Simulation summary

cadmium gallium oxide (CdGa2O4) [Pnma, orthorhombic] by r²SCAN => E_form -1.8 eV/atom [lab value: CdGa2O4 (Fd-3m): formation enthalpy = -1356 kJ/mol, or -2.007 eV/atom (298 K, Kubaschewski's thermochemical tables)]
intermetallic Li2AgTl [F-43m, cubic] by r²SCAN => E_form -0.2 eV/atom
CeY2Si2 [P4/mbm] by GGA-PBE => E_form -0.6 eV/atom
intermetallic AgAl [P213, cubic] by r²SCAN => E_form 0.0 eV/atom
potassium gold telluride (KAuTe2) [P4/mbm, tetragonal] by r²SCAN+rVV10 => E_form -0.6 eV/atom
Ba3Lu2O5Te [P4/mmm, tetragonal] by r²SCAN => E_form -3.2 eV/atom
Tl2PaUO6 [Fm-3m] by r²SCAN+U => E_form -2.9 eV/atom
MgPH [C2] by r²SCAN+rVV10 => E_form -0.4 eV/atom
KVNiAs2 [P4/nmm] by r²SCAN => E_form -0.5 eV/atom
cesium indium tungsten oxide (CsInW2O8) [P-3, trigonal] by r²SCAN => E_form -2.3 eV/atom
sodium scandium bromide (Na3ScBr6) [R-3, rhombohedral] by r²SCAN+rVV10 => E_form -1.8 eV/atom
Dy(OH)3 [P63/m, hexagonal] by r²SCAN => E_form -2.0 eV/atom
MgB8O6 [P-3, trigonal] by r²SCAN => E_form -1.5 eV/atom
CsCu2S2 [Pnnm] by rev-vdW-DF2 => E_form -0.6 eV/atom
strontium lanthanum gallium oxide (SrLa2Ga2O7) [I4mm, tetragonal] by PBE0 => E_form -2.8 eV/atom
intermetallic MgHgCd [I4mm, tetragonal] by r²SCAN => E_form -0.1 eV/atom
zirconium titanium aluminum silicide (Zr2TiAl2Si4) [Cmcm, orthorhombic] by GGA-PBE => E_form -0.6 eV/atom
SrOsSi [P4/nmm] by r²SCAN+rVV10 => E_form -0.4 eV/atom
Ag4SiSe4 [P-43m] by r²SCAN => E_form -0.2 eV/atom
scandium titanium chromium carbide (Sc2TiCrC4) [Immm, orthorhombic] by r²SCAN => E_form -0.5 eV/atom
hafnium germanide (Hf2Ge) [I4/mcm, tetragonal] by r²SCAN => E_form -0.7 eV/atom
TiSiO4 [I-4m2] by GGA-PBEsol => E_form -3.0 eV/atom
intermetallic ScCuBe2 [Cmcm, orthorhombic] by r²SCAN => E_form -0.1 eV/atom
lanthanum chromium sulfide (LaCrS3) [Pnma, orthorhombic] by r²SCAN => E_form -1.8 eV/atom
intermetallic SrMg2Ag3 [Cmmm, orthorhombic] by r²SCAN => E_form -0.2 eV/atom
Ba2FeSbO6 [Fm-3m] by r²SCAN+U => E_form -2.4 eV/atom
iron cobalt phosphide (FeCoP) [F-43m, cubic] by r²SCAN => E_form -0.3 eV/atom
HfSiC2 [Cm, monoclinic] by LAK (remark: doubtful: it includes the strain energy of another functional's geometry) => E_form -0.2 eV/atom
intermetallic Na2PtGa [F-43m, cubic] by r²SCAN+rVV10 => E_form -0.2 eV/atom
pyroxene CaNiGe2O6 by r²SCAN+U => E_form -2.2 eV/atom
beta-ZnMoO4 by r²SCAN => E_form -2.0 eV/atom [lab value: ZnMoO4 (P-1): formation enthalpy = -1139.7 kJ/mol]
intermetallic CoBe3 [Pm-3m, cubic] by r²SCAN => E_form -0.2 eV/atom